Simulation summary

With EAM (force field), we obtain for Co4Ni in Immm, #71 (+1.6% biaxial strain in the (100) plane) an atomic volume of 11.9 Å³/atom.

With r2SCAN meta-GGA, we obtain for Y2HfS5 in Pnma, #62 (at 300 K) a lattice thermal conductivity along the a axis of 2.8 W/m·K, a b-axis lattice thermal conductivity of 3.8 W/m·K and a κL,c of 3.4 W/m·K.

With r2SCAN+rVV10, we obtain for Sr6PdPt in Amm2, #38 a real permittivity ε′ at 633 nm of -7.3 and an ε2 at 633 nm of 8.4.

Calculations on CuAu-I ordered InGaAs2 in P-4m2 with r2SCAN+rVV10 yield an axial strain εa (%) at a volume strain of 1% of 0.35 and a per cent change in c-axis length for a unit-cell volume change of 1 per cent of 0.31.

With r2SCAN+rVV10, we obtain for Sb(01-12)/monolayer PtS2 an unrelaxed W_sep of 0.397 J m-2, a contact work function of 4.301 eV and a vacuum level shift on adding the 2D layer of 0.622 eV.

With r2SCAN+rVV10, we obtain for amorphous indium gallium zinc oxide (Ga/(In+Ga+Zn) = 0.18, Zn/(In+Ga+Zn) = 0.1) (remark: a learned potential made the glass) a constant-volume specific heat (harmonic approximation, 100 K) of 0.176 kJ/(kg K), a constant-volume specific heat (harmonic approximation, 150 K) of 0.253 kJ/(kg K), a constant-volume specific heat (harmonic approximation, 200 K) of 0.312 kJ/(kg K), a constant-volume specific heat (harmonic approximation, 250 K) of 0.355 kJ/(kg K), a constant-volume specific heat (harmonic approximation, 300 K) of 0.385 kJ/(kg K) and a constant-volume specific heat (harmonic approximation, 400 K) of 0.423 kJ/(kg K).

Calculations on the MgPdAs (110) surface in F-43m, #216 with DFT (PBEsol) yield an E_surf of 1.02 J m-2.

With DFT-LDA, we obtain for neutral Vac_Au in Ta2Ir2Au in P4/mbm, #127 (30-atom cell) a density of states within about 0.4 eV of the Fermi energy of 0.627 states/eV per atom.

Calculations on MoSn3S7Te in P3m1, #156 with rev-vdW-DF2 yield an E_f of -0.42 eV/atom.

With r2SCAN meta-GGA, we obtain for berlinite-type gallium orthophosphate an ε∞ of 2.60, an ionic dielectric constant of 2.96, a refractive index n of 1.61, an optical anisotropy Δn of 0.018, an electronic zero-frequency reflectivity R(0) of 0.055 and an electronic dipole polarizability of 6.39 Å³ per formula unit. In experiments on it, the electronic permittivity is 2.57 (optical) and the refractive index is 1.603 (quartz type, at 589 nm).

With r2SCAN meta-GGA, we obtain for Mg4IrCu in I422, #97 (at 7.5 GPa) a lowest zone-centre optic mode frequency (negative when imaginary) of 117.4 1/cm.

With optPBE-vdW, we obtain for the (0001) surface of Au in R-3m (4.8 Å film) (remark: doubtful) an electron work function of 5.74 eV. In experiments on Au (fcc, Fm-3m), the work function is 5 eV (UPS).

With r2SCAN+rVV10, we obtain for KHg2(SO3)Cl3 in Cmc21 an interlayer binding energy without relaxation of the isolated layer of 61.7 meV/Å^2, an interlayer spacing in the crystal of 10.71 angstrom and a shortest interlayer contact distance d_min of 3.13 angstrom.

Calculations on La4Ag2N in I4/mmm, #139 with r2SCAN meta-GGA yield an E_f of -0.56 eV/atom.

Calculations on hole carriers in zinc selenite in Pnma, #62 with r2SCAN + spin-orbit coupling yield an absolute Seebeck coefficient S(T = 300 K) at doping level N = 1e+18 cm⁻³ of 678 μV/K, an absolute Seebeck coefficient S(T = 300 K) at doping level N = 1e+19 cm⁻³ of 480 μV/K, an absolute Seebeck coefficient S(T = 300 K) at doping level N = 1e+20 cm⁻³ of 286 μV/K and an absolute Seebeck coefficient S(T = 300 K) at doping level N = 1e+21 cm⁻³ of 125 μV/K.

Calculations on Ba3InTe2O9 in P-3m1, #164 with r2SCAN meta-GGA yield an atomic volume of 15.2 Å³/atom.